Formula, Space group, System, expt., Theory, Result
strontium copper oxide Sr4Cu2O7, "P21/c, monoclinic", -, -, r2SCAN meta-GGA, stiffness matrix element C44 71.9 GPa; stiffness matrix element C55 62.2 GPa; stiffness matrix element C66 61.6 GPa; stiffness matrix element C15 15.4 GPa; stiffness matrix element C25 -1.6 GPa; stiffness matrix element C35 6.6 GPa
Sc3Bi2Sb, Immm, -, -, r²SCAN+rVV10, bulk modulus B 68 GPa
lithium barium rhenium nitride LiBa2ReN4, "P21/m, monoclinic", free carriers (electrons), -, HSE06 + spin-orbit coupling, Seebeck coefficient α for a doping density of 1e+18/cm³ at 900 K -618 uV/K; Seebeck coefficient α for a doping density of 1e+19/cm³ at 900 K -420 uV/K; Seebeck coefficient α for a doping density of 1e+20/cm³ at 900 K -226 uV/K; Seebeck coefficient α for a doping density of 1e+21/cm³ at 900 K -67 uV/K
BaMn3Ge2, P63/mmc, -, -, r2SCAN meta-GGA, unscreened free-carrier plasma energy ħω_p 2.85 eV; lowest-energy plasmon 12.69 eV; solar absorptivity of the opaque material 56 %; daylight transmission at 10 nm thickness 37 %; hyperbolic window width 0.00 eV; ⟨ε_2^inter⟩ (800–2500 nm) 18
yttrium silver telluride YAgTe2, "P-421m, tetragonal", -, -, HSE06 hybrid DFT, computed energy band gap 1.4 eV
Y6C3S2, "C2/m, monoclinic", -, -, r2SCAN meta-GGA, stiffness matrix element C46 10.4 GPa
ZrNi2Hg3, P6/mmm, -, -, N12, minimum optical phonon frequency ω_min at the Γ point (imaginary modes negative) -58.93 cm-1
sodium iron iridium arsenide Na3Fe2IrAs3, "Pmmn, orthorhombic", -, -, r2SCAN meta-GGA, bulk modulus B 51 GPa
rubidium protactinium oxide RbPaO3, "Pm-3m, cubic", (210) slab, -, r2SCAN meta-GGA, specific surface energy 1.1 J m-2
cesium mercury iridium fluoride CsHgIrF6, "P312, trigonal", -, -, r²SCAN shifted to the HSE06 gap + spin-orbit coupling, "computed absorption onset relative to the band gap 0.17 eV; E_onset (direct absorption, α = 10/μm) 2.21 eV; η_max of an ideal 0.5 μm thick solar cell (direct transitions only) 19.8 %"
lithium calcium borate (LiCaBO3), "Pbca, orthorhombic", -, -, r2SCAN meta-GGA, hull distance 0.0 meV atom⁻¹; atomisation energy per atom 5.94 eV per atom; ρ 2.85 g cm⁻³
Cs3As2Cl9, "P-3m1, trigonal", "Ba replacing Cs (Ba_Cs) (site 2 of 2), 1 out of 6", -, DFT-LDA, net magnetic moment of the simulation cell (spin only) 1 μB; highest spin moment of any atom 0.633 μB
rock-salt YAs, Fm-3m, -, -, G0W0@r²SCAN, inelastic lifetime τ of 2 eV electrons in the G0W0 approximation 11.4 fs; inelastic mean free path (IMFP) of 2 eV electrons from G₀W₀ 10.0 nm; inelastic mean free path (IMFP) of 5 eV electrons from G₀W₀ 2.3 nm; τ_h at 2 eV (G₀W₀) 10.4 fs; G0W0 hole inelastic mean free path at 2 eV 3.3 nm
Rb3InNp3S8, R-3m, -, -, r²SCAN+rVV10, magnetization 0.29 T; spin polarisation P(E_F) 100 %
intermetallic Ca3Rh7Zn2, "R-3m, rhombohedral", -, -, r2SCAN meta-GGA, "lightness in the CIE L*a*b* color space 85; CIELAB a* 2; color parameter b* 2; CIE 1976 a,b chroma 3"
barium strontium rhenium nitride Ba2SrRe2N6, "C2/m, monoclinic", -, -, r2SCAN meta-GGA, hull distance 0.0 meV atom⁻¹; atomisation energy per atom 5.37 eV per atom; ρ 6.35 g cm⁻³; DFT+SOC formation energy -0.837 eV per atom
PbTe3, P4/mmm, -, -, r²SCAN+rVV10, density of states at the Fermi energy including spin-orbit interaction 0.37 per eV per atom
barium aluminum iridium oxide Ba2AlIrO6, "Fm-3m, cubic", -, -, r2SCAN meta-GGA, μ_Ir 0.77 μB; μ_O 0.15 μB
lanthanum silver copper silicide La2AgCuSi2, "P-6m2, hexagonal", -, -, DFT-LDA, ΔH_f -0.6 eV per atom
Ag5PS4Cl2, "Amm2, orthorhombic", -, -, r2SCAN meta-GGA, max. longitudinal piezo coefficient e 0.53 C/m²; maximum longitudinal piezoelectric strain coefficient 17.5 pC/N; maximum shear piezoelectric coefficient d 38.4 pC/N; magnitude of the piezoelectric charge constant under hydrostatic pressure 2.6 pC/N; longitudinal g_max 171 mV m/N; largest electromechanical coupling k_t² 4.2 %
sodium lead plutonium chloride Na2PbPuCl8, "P2/m, monoclinic", -, -, r²SCAN+U, spin splitting between the valence band edges 0.00 eV; E_CBM(opposite spin) − E_CBM 1.10 eV
K2PbP2O7, P-1, -, -, r2SCAN meta-GGA, ΔH_f -2.3 eV per atom
intermetallic Ba2RhPt3Sn4, "P-4m2, tetragonal", -, -, r2SCAN meta-GGA, "lightness in the CIE L*a*b* color space 80; CIELAB a* 0.00; color parameter b* 10; CIE 1976 a,b chroma 10"
orthorhombic AgCNS, "Pnnm, orthorhombic", "Fe replacing Ag (Fe_Ag), 1 out of 8", "AgCNS (C2/c): band gap 3.4 eV (powder, nanostructure, diffuse reflectance)", HSE06 hybrid DFT, computed largest eigenvalue gap in the neighborhood of the Fermi level 2.255 eV; computed electronic gap between occupied and empty levels 2.255 eV; net magnetic moment of the simulation cell (spin only) 3 μB; highest spin moment of any atom 2.739 μB